Computed values

Q: What does PBE0@PBE give for defect chalcopyrite cadmium aluminum selenide [I4̄]?
A: The calculated direct gap E_g,dir is 3.703 eV.
As measured, it has an optical gap of 2.95 eV (assuming a direct transition, at room temperature, by optical transmittance and reflectance, on a single crystal).

Task: estimate the r2SCAN result for InAl₂As₃ [P3m1].
Answer: calculated direct gap E_g,dir 1.383 eV

Task: estimate the rev-vdW-DF2 result for a sheet of PbHgTe₂ (two layers, parallel, Te over Hg).
Answer: calculated direct gap E_g,dir 0.406 eV

Task: estimate the PBE0@PBE result for C [Fd-3m] (at 12 GPa).
Answer: calculated direct gap E_g,dir 7.717 eV
Experiment gives C (diamond, Fd-3m) at ambient pressure a smallest direct gap of 7.02 eV (single crystal, 295 K, reflectance).

Q: What does HSE06@PBE give for HfSiC2 [P3m1] (at 6 GPa)?
A: The calculated direct gap E_g,dir is 2.075 eV.

Task: estimate the HSE06@PBE result for a (112̄0)-oriented YInN₂ surface [R3̄m] (6.9 Å film).
Answer: calculated direct gap E_g,dir 1.114 eV

Task: estimate the WC result for antifluorite Li2Se [Fm-3m].
Answer: calculated direct gap E_g,dir 3.314 eV

Q: What does PBE0@PBE give for fluorite-type strontium dichloride [Fm3̄m] (at 0.5 GPa)?
A: The calculated direct gap E_g,dir is 7.615 eV.
In experiments on SrCl2 (Fm-3m) at ambient pressure, the band gap is 7.5 eV.